Fe2CoSn (F-43m) by r2SCAN with spin–orbit coupling => orbital moments (spins along a, Co) 0.067 μB
MnCuP (Pnma) by r²SCAN => largest atomic moment 3.81 μB, magnetisation 0.00 T, lead of parallel spins over the best other order -310 meV per magnetic atom
Sr6Ga2RuO12 (C2/m) by r²SCAN => elastic constant (C46) 0.2 GPa
Fe5Co3Pt2 (P4/mmm), (101) surface, 10.8 Å film by HISS => work function 4.03 eV
Hg2ReBr8 (C2/m) by r2SCAN+rVV10 => electron mass within layers 19 m_e, electron density of states mass 12 m_e, effective density of conduction states at 300 K 1e+21 per cm³, distance to the next conduction band of its spin 0.00 eV, hole mass 2.9 m_e, hole mass within layers 7.8 m_e
Ca2MgAu4Sn3 (P-4m2) by r²SCAN => electrons per atom (filled shells, Au 5d) 9.7, band centre from the Fermi level (filled shells, Au 5d) -5.05 eV, electrons per atom (filled shells, Sn 5s) 1.6, band centre from the Fermi level (filled shells, Sn 5s) -7.66 eV, electrons per atom (filled shells, Sn 5p) 3.5, band centre from the Fermi level (filled shells, Sn 5p) -3.02 eV
WMoIrRu (Pmmm) by GGA-PBEsol => bulk modulus 335 GPa
EuRu2P2 (I4/mmm) by r²SCAN => colour CIELAB (L*) 71, colour CIELAB (a*) 3, colour CIELAB (b*) -2, colour CIELAB (C*) 3
Sr3Si4 (P4_2/mnm) by r²SCAN => nearest neighbours (Si–Si) 2.41 Å, nearest neighbours (Sr–Si) 3.09 Å
Ag2Ni3Cl8 (C2/m) by r2SCAN+U => energy above hull 26 meV/atom, density 4.04 g/cm³
GaAl4N5(100) surface (I-4), 7.0-Å-thick slab by GGA-PBEsol => surface electron affinity 5.29 eV
FrCs3Br4 (Cmmm) by GGA-PBEsol => lowest optical phonon at the zone centre (negative if imaginary) 22.65 cm⁻¹, mean electronic relative permittivity 2.681, long-wavelength refractive index (mean over directions) 1.637
Zn2AlAsO6 (C2/c) by r²SCAN => electrons per atom (filled shells, As 4p) 1.2, band centre from the valence band top (filled shells, As 4p) -5.54 eV, electrons per atom (filled shells, O 2p) 5.2, band centre from the valence band top (filled shells, O 2p) -2.86 eV
low-cristobalite AlPO4 by r²SCAN => electronic permittivity 2.14, ionic permittivity 1.66, refractive index 1.46, birefringence 0.003, reflectance below the gap 0.036, electronic polarisability 5.82 Å³ per formula unit; vs lab value: AlPO4 (P3221): electronic permittivity = 2.35 (along c, optical value quoted from Weber's handbook); AlPO4 (berlinite): refractive index = 1.529 (at 589 nm, single tabulated index)
Cs2CrI4 (I4/mmm) by r2SCAN+U+rVV10 => plasma frequency 1.60 eV, rms Fermi velocity 6.29 ×10⁵ m/s, resistivity times mean free path 124 ×10⁻¹⁶ Ω m², lowest plasma frequency 0.25 eV, highest plasma frequency 1.95 eV, resistivity times mean free path along best axis 83.6 ×10⁻¹⁶ Ω m²
Ni4RuGa5 (P4/mmm) by r²SCAN => bulk modulus 184 GPa
SrCu2SnSe4 (I222) by r2SCAN+rVV10 => field gradient Vzz (Sr) 1.49 ×10²¹ V/m², field gradient's asymmetry (Sr) 0.50, quadrupole coupling size (Sr) 11.0 MHz, highest NQR line (Sr) 1.79 MHz, field gradient Vzz (Cu) -7.75 ×10²¹ V/m², field gradient's asymmetry (Cu) 0.18
In2Sb2S3Se3 (R3m), -1% biaxial strain parallel to (0001) by HSE06+D3(BJ) => theoretical band gap 1.24 eV
IrCo3 (Imm2) by GGA-PBEsol => density of states within about 0.2 eV of the Fermi level 1.115 states/eV per atom, mean Fermi velocity 2.721 10⁵ m/s, spin polarisation near the Fermi level -12.65 %, largest spin moment on one atom 1.658 μB
In2AlN3 (Cmc21), (100) surface by GGA-PBEsol => surface energy 1.61 J/m²
RuOBr2 (Immm) by r2SCAN+rVV10 => hole mass (along a) 0.42 m_e, hole mass (along b) 2.0 m_e, hole mass (along c) 2.1 m_e
La2Ag2Al3 (C2/m) by r²SCAN => field gradient Vzz (La) 5.91 ×10²¹ V/m², field gradient's asymmetry (La) 0.66, quadrupole coupling size (La) 29.4 MHz, highest NQR line (La) 6.02 MHz, field gradient Vzz (Ag) -3.45 ×10²¹ V/m², field gradient's asymmetry (Ag) 0.14
VRhGa (P6_3/mmc) by r²SCAN => interband ε2 (0.5 eV) 43, interband ε2 (0.75 eV) 57, interband ε2 (1 eV) 43, interband ε2 (1.25 eV) 44, interband ε2 (1.5 eV) 35, interband ε2 (2 eV) 32
Cd2SnTe3 (R3m) by r²SCAN => electronic permittivity by r2SCAN 10.42